Computed values

Q: What does PET-OMat-S (machine-learned potential) give for TiNbSb in Pnma?
A: The E_f is -0.32 eV atom⁻¹.

Task: estimate the r²SCAN result for BaPdIn in C2/m.
Answer: reflectivity at 450 nm 46 %, reflectivity at 550 nm 55 %, reflectivity at 633 nm 59 % and reflectivity at 650 nm 61 %

Task: estimate the r²SCAN result for ZrPt3Al2 in P63/mmc.
Answer: mean atoms-in-molecules (AIM) charge on Zr 1.89 e, mean atoms-in-molecules (AIM) charge on Pt -2.03 e and mean atoms-in-molecules (AIM) charge on Al 2.10 e

Task: estimate the r2SCAN shifted to the HSE06 gap result for AgBiOF2 in Cmcm.
Answer: calculated absorption onset relative to the band gap 0.70 eV, photon energy at which the direct absorption coefficient reaches 10 μm⁻¹ 4.27 eV, direct optical absorption coefficient α at λ = 589 nm 0.00 per μm and ideal solar cell efficiency η (thickness L = 0.5 μm, direct absorption) 3.0 %

Task: estimate the GGA-PBEsol result for W4Mo3 in R-3m.
Answer: calculated band-gap energy 0.00 eV

Task: estimate the HSE result for the Fe_In defect in chalcopyrite In0.5Al0.5As.
Answer: (0/-) level relative to the valence band maximum 0.59 eV and (0/-) level's depth below the conduction band minimum 1.05 eV

Q: What does r²SCAN give for Zr4RhPt in I422?
A: The Zr 4d PDOS per atom integrated over occupied states is 3.0, the E_F-referenced center of mass of the occupied Zr 4d partial DOS is -1.63 eV, the Rh 4d PDOS per atom integrated over occupied states is 8.3, the E_F-referenced center of mass of the occupied Rh 4d partial DOS is -2.96 eV, the Pt 5d PDOS per atom integrated over occupied states is 8.8 and the E_F-referenced center of mass of the occupied Pt 5d partial DOS is -4.30 eV.

Task: estimate the r²SCAN result for Li3SmAs2 in P-3m1.
Answer: E_f -1.16 eV atom⁻¹

Task: estimate the HSE result for SrHfF6 in Fm-3m.
Answer: calculated band-gap energy 9.28 eV

Task: estimate the HSE result for NiAu2 in C2/m (at 16 GPa) (remark: doubtful: the run may have ended in a false, metastable or unconverged electronic or spin state).
Answer: mean density of states in a window of roughly ±0.2 eV centred on E_F 0.287 states/eV per atom, electron spin polarization in an energy window around E_F -30.89 % and maximum spin magnetic moment on a single atom 0.968 μ_B

Q: What does HSE give for anti-ReO3 cuprous nitride (biaxially strained by +2.4% in the (110) plane)?
A: The V/N is 14.2 Å3/atom.
In the lab, unstrained Cu3N (Pm-3m) shows a volume of 13.87 Å³/atom (diffraction).

Q: What does r2SCAN+rVV10 with HSE06 band edges give for F-43m InP(110) on Pnma NdScO3(001) (remark: 4f levels left out)?
A: The valence band offset E_v(InP) − E_v(NdScO3) is 2.30 eV and the conduction band offset E_c(InP) − E_c(NdScO3) is -2.43 eV.